DFT results

formula; space group; case; theory; result; measured
InVO4; Pnc2; neutral vanadium monovacancy (v_V), 24 atoms per supercell; HSE06; "calculated gap between filled and empty levels 0.671 eV; net spin moment of the cell 5 μB; largest spin moment on one atom 0.775 μB"; -
(0 0 1) Fe2Ni9Sb surface; P4/mmm; -; r²SCAN; work function 4.45 eV; -
TlPb2YBr8; P2/m; -; HSE06; calculated band gap 3.44 eV; -
Rb2Pt; Fm-3m; -; PBEsol; "lowest optical phonon at the zone centre (negative if imaginary) 68.60 cm⁻¹; mean electronic relative permittivity 4.921; long-wavelength refractive index (mean over directions) 2.218; birefringence (extraordinary less ordinary index) 0.000"; -
MgHfPd2Bi2; I-42d; -; r²SCAN; volume 22.5 Å³/atom; -
CsKPb2As2; P3m1; -; r2SCAN+rVV10; distance to the next valence band 0.58 eV; -
BaSeS; Cmcm; -; HSE06; calculated band gap 1.84 eV; -
YNbO4; P2/c; neutral O interstitial (O_i), 24 atoms per supercell; HSEsol; "calculated widest gap near the Fermi level 4.979 eV; calculated gap between filled and empty levels 4.979 eV"; undoped YNbO4 (monoclinic fergusonite, C2/c): band gap = 4.56 eV (powder, 300 K, diffuse reflectance)